Calculated properties

* Hf<sub>0.81</sub>Si<sub>0.1</sub>Zr<sub>0.09</sub>O<sub>2</sub> glass: r2SCAN+rVV10 (remark: a learned potential made the glass) S<sub>vib</sub> at T = 300 K 2.35 k_B per atom, zero point energy E<sub>ZP</sub> 71.3 meV per atom
* amorphous Fe82B14Si4: r2SCAN (remark: a learned potential made the glass) S<sub>vib</sub> at T = 300 K 3.08 k_B per atom, zero point energy E<sub>ZP</sub> 46.4 meV per atom
* MgNaCl<sub>3</sub> in R-3, No. 148: r2SCAN C<sub>V</sub>,m at 50 K 33.0 J/(mol K), C<sub>V</sub>,m at 100 K 76.5 J/(mol K), C<sub>V</sub>,m at 200 K 108.0 J/(mol K), C<sub>V</sub>,m at 298 K 116.5 J/(mol K), C<sub>V</sub>,m at 600 K 122.5 J/(mol K), C<sub>V</sub>,m at 1000 K 124.0 J/(mol K)
* Bi<sub>2</sub>RhSr in Immm, No. 71: r2SCAN+rVV10 energy above hull (E<sub>hull</sub>) 36 meV per atom, cohesive energy of the solid 3.79 eV per atom, N(E<sub>F</sub>) 0.48 per eV per atom, γ<sub>band</sub> 4.56 mJ/(mol K²), calculated density 9.33 g/cm^3, ΔE<sub>f</sub> with SOC -0.546 eV per atom
* InAu<sub>2</sub>Y in P6<sub>3</sub>/mmc, No. 194: r2SCAN energy above hull (E<sub>hull</sub>) 0.0 meV per atom, cohesive energy of the solid 4.11 eV per atom, N(E<sub>F</sub>) 0.46 per eV per atom, γ<sub>band</sub> 4.40 mJ/(mol K²), calculated density 11.42 g/cm^3, ΔE<sub>f</sub> with SOC -0.792 eV per atom
* ordered Ta<sub>2</sub>Mo<sub>0.5</sub>W<sub>0.5</sub> in Cmmm, No. 65: PBEsol+DMFT electronic specific-heat coefficient γ 6.642 mJ/(mol K²)
* MgB4 in Pnma: first-order quasi-harmonic phonons in HSE06 (with r2SCAN's k-mesh correction) coefficient of linear thermal expansion α<sub>L</sub> at 300 K, averaged over directions (HSE06 hybrid functional) 5.7 ppm/K, Grüneisen γ (300 K, HSE06) 1.08, HSE06 thermal pressure coefficient at 300 K 2.74 MPa/K, HSE06 bulk modulus (Reuss average) at 300 K 157.5 GPa, HSE06 isobaric heat capacity at 300 K 68.5 J/(mol K), HSE06 equilibrium volume at 300 K with phonon contributions 8.96 A^3/atom [experiment: heat capacity = 70.17 J/(mol K) (298 K), volume = 9.04 Å³/atom (diffraction)]
* InNi<sub>5</sub>Ca in R-3m, No. 166: r2SCAN energy above hull (E<sub>hull</sub>) 12 meV per atom, cohesive energy of the solid 4.12 eV per atom, N(E<sub>F</sub>) 0.63 per eV per atom, γ<sub>band</sub> 10.36 mJ/(mol K²), calculated density 7.51 g/cm^3
* Ni<sub>2</sub>Fe<sub>5</sub> in I4/mmm, No. 139: r2SCAN C<sub>V</sub>,m at 50 K 27.3 J/(mol K), C<sub>V</sub>,m at 100 K 87.5 J/(mol K), C<sub>V</sub>,m at 200 K 142.8 J/(mol K), C<sub>V</sub>,m at 298 K 158.9 J/(mol K), C<sub>V</sub>,m at 600 K 170.8 J/(mol K), C<sub>V</sub>,m at 1000 K 172.9 J/(mol K)
* AlMgBi<sub>2</sub>O<sub>6</sub> in P2<sub>1</sub>/c, No. 14: r2SCAN energy above hull (E<sub>hull</sub>) 92 meV per atom, cohesive energy of the solid 4.69 eV per atom, N(E<sub>F</sub>) 0.40 per eV per atom, γ<sub>band</sub> 9.4 mJ/(mol K²), calculated density 8.25 g/cm^3, ΔE<sub>f</sub> with SOC -1.903 eV per atom
* Sr3As4 in Fdd2, temperature: 300: self-consistent phonons (a learned potential corrected by r2SCAN+rVV10, on DFT's structure as the potential relaxed it when warm) vibrational entropy at 300 K from SCPH with an r2SCAN-corrected machine-learning potential 275.8 J/(mol K), dynamical stabilization temperature (SCPH, r2SCAN-corrected potential) 0.0 K, lattice anharmonicity σ at 300 K (SCPH with an r²SCAN-corrected force field, zero-point effects omitted) 0.21
* ordered Mo<sub>0.5</sub>W<sub>0.5</sub>C in P6<sub>3</sub>/mmc, No. 194: PBEsol+DMFT electronic specific-heat coefficient γ 1.156 mJ/(mol K²)
* Ni<sub>3</sub>MgCaB in P6/mmm, No. 191: r2SCAN energy above hull (E<sub>hull</sub>) 0.0 meV per atom, cohesive energy of the solid 4.30 eV per atom, N(E<sub>F</sub>) 0.42 per eV per atom, γ<sub>band</sub> 5.88 mJ/(mol K²), calculated density 5.05 g/cm^3
* Ga<sub>3</sub>ZnLa<sub>4</sub> in I4/mmm, No. 139: r2SCAN energy above hull (E<sub>hull</sub>) 50 meV per atom, cohesive energy of the solid 3.77 eV per atom, N(E<sub>F</sub>) 0.87 per eV per atom, γ<sub>band</sub> 16.32 mJ/(mol K²), calculated density 6.42 g/cm^3
* BiRuMnP<sub>3</sub> in Pm, No. 6: PBEsol+DMFT electronic specific-heat coefficient γ 12.192 mJ/(mol K²)
* Ce2CoRu3 in R-3m: r2SCAN energy above hull (E<sub>hull</sub>) 78 meV per atom, cohesive energy of the solid 5.52 eV per atom, N(E<sub>F</sub>) 1.07 per eV per atom, γ<sub>band</sub> 15.06 mJ/(mol K²), calculated density 10.33 g/cm^3